Calculated properties

According to r2SCAN+rVV10, Sb1 Sc1 Se1 in P4/nmm has a bulk modulus of 62 GPa.
At the r2SCAN meta-GGA level, Ag2 Ca6 Rh1 in P-62m shows a highest phonon energy of 29 meV.
According to r2SCAN meta-GGA, As2 W1 in C2/m (+1.2% (100) biaxial strain) has a lattice constant a of 9.057 Å, a lattice constant b of 3.391 Å, a lattice constant c of 7.806 Å, a density of 10.67 g/cm³, a mean distance to the nearest neighbour of 2.547 Å and a shortest distance from As to its first shell of neighbours of 2.430 Å. When As2 W1 (C2/m) is measured, a = 9.079, b = 3.318, c = 7.692 Å (on the paper's own axes).
At the r2SCAN meta-GGA level, Ga4 Hf3 Pd2 in C2/m shows an interband ε2 (0.5 eV) of 64, an interband ε2 (0.75 eV) of 47, an interband ε2 (1 eV) of 34, an interband ε2 (1.25 eV) of 24, an interband ε2 (1.5 eV) of 23 and an interband ε2 (2 eV) of 17.
At the r2SCAN+U level, Ba5 Mn5 O48 S12 Tl2 in P2 shows a density of 4.04 g/cm³ and an energy above competing phases of 27 meV/atom.
According to r2SCAN shifted to the HSE06 gap, Bi2Cu2ZrO4Se2 in I4/mmm has a calculated onset above band gap of 0.37 eV, an onset of direct absorption at 10 per μm of 2.19 eV, a direct absorption at 589 nm of 8.1 per μm and an efficiency of an ideal solar cell 0.5 μm thick by direct absorption of 21.4 %.
At the HSE06 hybrid DFT level, the Cu2 Rb2 S4 Ti1 (1 0 1) surface in P42/mcm (terminated by S over S, from the bulk band edges) shows a surface electron affinity of 2.59 eV.
At the r2SCAN+rVV10 level, C5H5N6NaO in P21/c shows a bulk modulus of 21 GPa.